DFT results

| formula | space group | case | theory | remark | result | lab value |
|---|---|---|---|---|---|---|
| rubidium sodium gallium phosphide (RbNa8Ga3P6) | #62 | - | HSE06 | - | computed energy band gap 1.44 eV | - |
| Fe-Ni-Rh compound FeNiRh | #44 | - | r²SCAN | - | imaginary part of the dielectric constant due to interband transitions at 3 eV 19; imaginary part of the dielectric constant due to interband transitions at 5 eV 6.1 | - |
| CuAu-ordered GaSb0.5As0.5(001) | - | outermost layer half a layer of Ga, subsurface As, from the bulk band edges | HSE06 | - | conduction band minimum below the vacuum level 4.09 eV | - |
| potassium platinum selenide (K2PtSe2) | #71 | 300 K | r²SCAN+rVV10 | - | upper cut-off frequency enclosing 50% of the integrated spectral thermal conductivity κ(ω) for 100 nm grains 56 cm⁻¹; upper cut-off frequency enclosing 90% of the integrated spectral thermal conductivity κ(ω) for 100 nm grains 118 cm⁻¹ | - |
| calcium-ferrite-type CaCr2O4 | - | - | HSE06 | - | computed energy band gap 4.67 eV | - |
| Mg2SeS | R-3m | - | r²SCAN | - | root-mean-square displacement of Mg along one axis at 298 K 0.100 Å; root-mean-square displacement of Se along one axis at 298 K 0.083 Å; root-mean-square displacement of S along one axis at 298 K 0.085 Å | - |
| Cs3WO3F3 | #146 | - | TM | - | atomic volume 21.2 Å³/atom | - |
| CsK2Ga9 | I-4m2 | - | r²SCAN+SOC | - | valence-band spin splitting Δ_v 23 meV; conduction-electron spin splitting 7 meV; conduction-band spin-splitting coefficient α 0.21 eV Å | - |
| La4Co3O10 | Fmm2 | - | HSE06 | - | computed band gap in one spin channel 1.96 eV | - |
| La2TeO6 | #14 | - | r²SCAN | - | computed minimum direct band gap with spin-orbit coupling 4.35 eV | La2TeO6 (P212121): band gap = 4.3 eV (powder, diffuse reflectance) |
| amorphous Si0.4286N0.5714 | - | K_i | HSE06 | this method failed its lab check in oxides; a learned potential made the glass; the carrier often lies away from the defect | standard deviation of the (+1/0) charge transition level above the VBM across sites 0.23 eV | - |
| ordered Cd0.75Zn0.25Te | #215 | neutral V_Te, under tellurium-rich conditions | r²SCAN+rVV10 | - | E_f 2.64 eV | - |
| MnSO4 | #62 | - | r²SCAN+U | - | critical temperature for antiferromagnetic order 17 K; T_ord (mean field) 21 K; asymptotic Curie temperature -22 K; width of the magnon spectrum 2.2 meV; maximum spin-wave velocity 1.2 km/s; smallest spin wave velocity 0.95 km/s | MnSO4 (Cmcm): Curie-Weiss temperature = -24 K (magnetic susceptibility); MnSO4 (orthorhombic, Cmcm): Néel temperature = 11 K |
| Zr2SiC | #194 | (0001) in-plane biaxial strain of -0.5% | AM05 | - | N(E) within ~0.2 eV of E_F 0.348 states/eV per atom | - |
| TiSbS4 | #10 | Sb-121 Moessbauer spectrometry | r²SCAN+rVV10 | - | Sb Mössbauer isomer shift with respect to InSb -1.87 mm/s; Sb quadrupole interaction eQV_zz -1.27 mm/s; electric field gradient V_zz at Sb 2.91 ×10²¹ V/m²; (V_xx − V_yy)/V_zz at the Sb site 0.69 | - |
| rubidium copper hafnium telluride (RbCuHfTe3) | #11 | - | r²SCAN | - | bulk modulus 26 GPa | - |
| CsNp(SO4)2 | P21/c | - | r²SCAN shifted to the HSE06 gap | - | b-axis refractive index at 589 nm 1.65; index of refraction at 53° to the a-axis for a wavelength of 589 nm 1.66; index of refraction at 589 nm for light polarized 24° from the c-axis 1.67 | - |
| Y-Sn compound YSn3 | #63 | P = 2 GPa | HISS | - | atomic volume 25.6 Å³/atom | - |
| magnesium chromium oxide (MgCr3O9) | #9 | - | r²SCAN+U | - | largest sphere-integrated spin magnetic moment 0.65 Bohr magnetons; average spin splitting within 1 eV below the valence band maximum 0.008 eV; splitting between spin-up and spin-down bands averaged over the bottom 1 eV of empty states 0.020 eV; E(best non-AM order) − E(best AM order) 0.3 meV per magnetic atom | - |
| SrAg2GeSe2S2 | #5 | - | r²SCAN+SOC | - | valence-band spin splitting Δ_v 0.00 meV; conduction-electron spin splitting 0.00 meV; conduction-band spin-splitting coefficient α 0.14 eV Å | - |
| NaCdSb | P63/mmc | - | PBEsol | - | lowest optical phonon frequency at Γ (imaginary shown as negative) -65.75 cm⁻¹ | - |
| thallium cerium bromide (Tl2CeBr6) | #148 | - | r²SCAN+rVV10 shifted to the HSE06 gap | - | ordinary refractive index at 589 nm 2.31; n_c(589 nm) 2.22 | - |
| Ti2AgH2 | I4/mmm | - | PBEsol | - | E_f -0.32 eV per atom | - |
| CaPdBi | F-43m | - | r²SCAN+rVV10 | - | Ca 3d projected DOS at the Fermi level (states/eV per Ca atom) 0.46; Pd 4d projected DOS at the Fermi level (states/eV per Pd atom) 0.47; Bi 6s projected DOS at the Fermi level (states/eV per Bi atom) 0.016; Bi 6p projected DOS at the Fermi level (states/eV per Bi atom) 1.07 | - |